Simulation summary

cubic strontium ferrate(IV)
functional: LDA+U
magnetic moment: 0.83 μ_B/atom
experiment: saturation moment per atom 0.7 μB (in a saturating field, 4 K, pulsed-field magnetization along [111])

Ca15Zn4BeO20 (space group P1)
functional: r2SCANh
magnetic moment: 0.00 μ_B/atom

La5Ni4Cu2In11 (space group Cmmm, no. 65)
functional: DFT-r2SCAN
magnetic moment: 0.00 μ_B/atom

monoclinic nickel tungsten oxide, ε_[010] = +4.5%, uniaxial
functional: mBEEF
magnetic moment: 0.33 μ_B/atom

NaSc2ZrO2N2 (space group R-3m, no. 166)
functional: r2SCAN+rVV10
magnetic moment: 0.00 μ_B/atom

ordered VS1.5Te0.25Se0.25 (space group P1, no. 1)
functional: TM
magnetic moment: 0.29 μ_B/atom

SrInMoF6 (space group P-31c, no. 163)
functional: r2SCAN+U
magnetic moment: 0.33 μ_B/atom

Cs2PdTe2 (space group Immm)
functional: r2SCAN+rVV10
magnetic moment: 0.00 μ_B/atom

CrSb3SeS7 (space group R3m, no. 160)
functional: vdW-DF-C09
magnetic moment: 0.14 μ_B/atom

HfI2Cl2 (space group Cmmm, no. 65)
functional: r2SCAN+rVV10
magnetic moment: 0.00 μ_B/atom

Sr2HfIrO6 (space group C2/m)
functional: AM05
magnetic moment: 0.05 μ_B/atom

Sr8MnGe (space group P4/nmm, no. 129)
functional: DFT-r2SCAN
magnetic moment: 0.03 μ_B/atom

La2Mg (space group I4/mmm, no. 139)
functional: DFT-r2SCAN
magnetic moment: 0.26 μ_B/atom

Mn2CuGaN (space group P4/mmm, no. 123)
functional: DFT-r2SCAN
remark: not the ground state
magnetic moment: 1.35 μ_B/atom

NaCr(CO3)(SO4) (space group P2_1, no. 4)
functional: r2SCAN+U
magnetic moment: 0.00 μ_B/atom

Sc4SnO (space group C2/c, no. 15)
functional: DFT-r2SCAN
magnetic moment: 0.00 μ_B/atom